Calculations on chalcopyrite CuGaTe₂ (space group I-42d) (temperature: 300) with HSE06 yield a κ_L along the highest-κ_L direction (BTE, HSE06, 300 K) of 10.26 W m-1 K-1, an orientation-averaged phonon thermal conductivity at 300 K excluding phonon-isotope scattering (BTE with the HSE06 hybrid functional) of 10.11 W m-1 K-1, a 4ph share of the total scattering rate of heat-carrying phonons at 300 K (HSE06 phonon BTE) of 15.0 %, a phonon MFP at 50% of cumulative κ_L at 300 K from the HSE06 Boltzmann transport equation of 158.1 nm, a lattice thermal conductivity along the a axis at 300 K from the Boltzmann transport equation with HSE06 of 9.77 W m-1 K-1 and a BTE-calculated LTC along the b axis at 300 K using HSE06 of 9.77 W m-1 K-1. In the lab, it shows a thermal conductivity of 8 W/(m K) (polycrystal, 295 K, laser flash with Dulong-Petit heat capacity).
With HSE06, we obtain for ordered In₀.₂₅Ga₀.₇₅S (space group P2₁/m) (temperature: 300) a κ_L along the highest-κ_L direction (BTE, HSE06, 300 K) of 16.04 W m-1 K-1, an orientation-averaged phonon thermal conductivity at 300 K excluding phonon-isotope scattering (BTE with the HSE06 hybrid functional) of 7.26 W m-1 K-1, a 4ph share of the total scattering rate of heat-carrying phonons at 300 K (HSE06 phonon BTE) of 7.0 %, a phonon MFP at 50% of cumulative κ_L at 300 K from the HSE06 Boltzmann transport equation of 91.6 nm, a lattice thermal conductivity along the a axis at 300 K from the Boltzmann transport equation with HSE06 of 2.63 W m-1 K-1 and a BTE-calculated LTC along the b axis at 300 K using HSE06 of 16.04 W m-1 K-1.